Computed values

DFT-r2SCAN run on Pr2Co5B2 [Cmcm] (remark: 4f levels left out) finished: calculated band-gap energy = 0.00 eV
DFT-r2SCAN run on Nb6C5O [C2/m, monoclinic] finished: imaginary part of the dielectric constant due to interband transitions at 3 eV = 8.6, imaginary part of the dielectric constant due to interband transitions at 5 eV = 11
DFT-HSE06 run on (100) double perovskite Ba2ScNbO6 surface, ScNbO4 termination above Ba2O2, from the bulk band edges finished: surface electron affinity = 2.61 eV
r2SCAN+rVV10 run on Ni(111)/CaF2(110) interface (remark: this method failed a lab check: a work of adhesion's change between two substrates) finished: W_sep = 0.57 J m-2, W_ad (capped at 2γ_metal) = 0.57 J m-2, Young–Dupré contact angle = 140 degrees
r2SCAN+U run on NiMn4O8 [C2/m, monoclinic] finished: D(E_F) = 0.31 per eV per atom
r2SCAN+rVV10 run on K2LiEuI6 [Fm-3m] finished: europium site moment = 6.45 μB, iodine site moment = -0.06 μB
DFT-r2SCAN run on YMgIr4 [F-43m, cubic] finished: incompressibility = 211 GPa
DFT-r2SCAN run on BaPt3P [P4/nmm, tetragonal] finished: imaginary part of the dielectric constant due to interband transitions at 0.5 eV = 24, imaginary part of the dielectric constant due to interband transitions at 0.75 eV = 30, imaginary part of the dielectric constant due to interband transitions at 1 eV = 23, imaginary part of the dielectric constant due to interband transitions at 1.25 eV = 23, imaginary part of the dielectric constant due to interband transitions at 1.5 eV = 21, imaginary part of the dielectric constant due to interband transitions at 2 eV = 21
DFT-r2SCAN run on Rh5Zn4Sn [P4/mmm, tetragonal] finished: imaginary part of the dielectric constant due to interband transitions at 0.5 eV = 49, imaginary part of the dielectric constant due to interband transitions at 0.75 eV = 32, imaginary part of the dielectric constant due to interband transitions at 1 eV = 19, imaginary part of the dielectric constant due to interband transitions at 1.25 eV = 18, imaginary part of the dielectric constant due to interband transitions at 1.5 eV = 19, imaginary part of the dielectric constant due to interband transitions at 2 eV = 17
DFT-r2SCAN run on Ra2SiSb4 [I-42d, tetragonal], temperature: 300 finished: lattice thermal conductivity along the most conductive direction at 300 K (BTE, r2SCAN) = 0.57 W m⁻¹ K⁻¹, average lattice thermal conductivity κ_L at 300 K without isotope scattering (Boltzmann transport equation, r2SCAN) = 0.55 W m⁻¹ K⁻¹, τ_4ph⁻¹/τ_tot⁻¹ for heat-carrying modes (r2SCAN-BTE, T = 300 K) = 8.3 %, thermal-conductivity-weighted median phonon mean free path at 300 K from r2SCAN BTE calculations = 21.1 nm, r2SCAN-BTE κ_l ∥ a at 300 K = 0.57 W m⁻¹ K⁻¹, κ_lat,b (300 K, BTE, r2SCAN) = 0.57 W m⁻¹ K⁻¹
r2SCAN+SOC run on Y3TaO7 [Cmcm, orthorhombic] finished: spin-orbit-induced spin splitting in the valence band = 0.00 meV, k-linear spin-splitting coefficient of the valence band = 0.00 eV Å, CB spin splitting = 0.00 meV, spin-splitting strength α in the conduction band = 0.00 eV Å
DFT-r2SCAN run on Sr2CuZn2P3 [P63/mmc] finished: stiffness coefficient c11 = 153 GPa, stiffness coefficient c12 = 35.3 GPa, stiffness coefficient c13 = 34.8 GPa, stiffness coefficient c33 = 125 GPa, stiffness coefficient c44 = 40.6 GPa
DFT-r2SCAN run on BaIrO5 [P-1, triclinic] finished: Ba 5p orbital occupancy per atom = 5.9, normalized first moment of the occupied Ba 5p projected density of states about the VBM = -11.04 eV, Ir 5d orbital occupancy per atom = 5.7, normalized first moment of the occupied Ir 5d projected density of states about the VBM = -6.52 eV, O 2p orbital occupancy per atom = 4.8, normalized first moment of the occupied O 2p projected density of states about the VBM = -3.05 eV
r2SCAN+rVV10 with HSE06 band edges run on Cd5SeS4 [R3m, rhombohedral], V_{Se}, in the growth that favours it most (remark: further charges may be stable) finished: defect formation energy at mid-gap = 0.84 eV
r2SCAN+U run on olivine-type CaCoGeO4 finished: cobalt site moment = 2.64 μB
HISS run on CdSnGeO5 [C2/c, monoclinic] finished: calculated band-gap energy = 4.71 eV
r2SCAN with HSE06 band edges run on rock-salt AlN, N_{i}, in the growth that favours it most finished: defect formation energy at mid-gap = 5.92 eV
r2SCAN+rVV10 run on Ba2ScAlSe5 [Cmc21] finished: magnitude of the Al quadrupole coupling constant = 4.90 MHz, highest nuclear quadrupole resonance frequency of aluminum = 1.38 MHz
DFT-r2SCAN run on (105) Li14Mg4Cd2ZnSi7Te28 surface [I-4, tetragonal] (remark: perhaps lowered by a distortion) finished: specific surface energy = 0.40 J m-2
DFT-HSE06 run on fresnoite (Ba2TiSi2O8) finished: calculated band-gap energy = 5.85 eV
DFT-r2SCAN run on Mg8Ag2Sn [Imm2, orthorhombic], 119Sn Mössbauer spectrum finished: isomer shift (IS) at the Sn site relative to CaSnO3 or SnO2 = 2.00 mm/s, ΔE_Q(Sn) = -0.27 mm/s, EFG V_zz (Sn) = 3.09 ×10²¹ V/m², EFG asymmetry (Sn) = 0.50
r2SCAN+rVV10 run on Ba2AgBi3 [Pmm2, orthorhombic] finished: stiffness coefficient c44 = 0.6 GPa, stiffness coefficient c55 = 9.5 GPa, stiffness coefficient c66 = 15.8 GPa
r2SCAN+rVV10 with HSE06 band edges run on WTeS/WSSe bilayer (remark: this method failed a lab check: barrier for holes) finished: valence band offset ΔE_v (positive if lower in WTeS) = 0.771 eV
r2SCAN+U run on Li2MoO3 [C2/m, monoclinic] finished: Mo 4d orbital occupancy per atom = 3.8, normalized first moment of the occupied Mo 4d projected density of states about the VBM = -3.88 eV, O 2p orbital occupancy per atom = 5.1, normalized first moment of the occupied O 2p projected density of states about the VBM = -3.70 eV
DFT-r2SCAN run on monoclinic ZrO2, F_{O}–C_{O} complex finished: metastable acceptor ionization energy (−1/0) = 1.73 eV
HSE06+SOC run on Zr3Pd4As4 [Pm, monoclinic] finished: intrinsic S at T = 300 K along the principal axis with the smallest σ = -10 μV/K, intrinsic S at T = 600 K along the principal axis with the smallest σ = -13 μV/K, intrinsic S at T = 900 K along the principal axis with the smallest σ = -15 μV/K
DFT-r2SCAN run on Li7NpSe6 [R3, rhombohedral] finished: E_above_hull = 70 meV/atom, cohesive energy per atom = 3.55 eV atom⁻¹, ρ = 4.21 g/cc, heat of formation with spin-orbit effects included = -1.370 eV atom⁻¹
DFT-r2SCAN run on Ba2ZnGa3Al4 [P-4m2, tetragonal] finished: volume per atom = 22.5 Å^3/atom
LAK run on ReMoSSe3 [P3m1, trigonal] (remark: doubtful: it includes the strain energy of another functional's geometry) finished: enthalpy of formation = -0.40 eV atom⁻¹
DFT-r2SCAN run on ilmenite-type NiTiO3, +2% uniaxial strain along [0001] finished: volume per atom = 10.1 Å^3/atom; vs measured: unstrained NiTiO3 (R-3): volume 10.08 Å³/atom (diffraction)
DFT-r2SCAN run on Y2Cu8InSn [P-4m2, tetragonal] finished: average vacancy-set energy = 0.14 eV
DFT-PBEsol run on TiSiSb [P4/nmm, tetragonal] finished: lowest optical phonon frequency at Γ (imaginary shown as negative) = 122.0 cm-1, 300 K lattice-scattering resistivity in the basal plane = 16.13 micro-ohm cm, c-axis electron-phonon resistivity at 300 K = 48.14 micro-ohm cm, λ = 0.284, average distance an electron travels between collisions at 300 K = 8.287 nm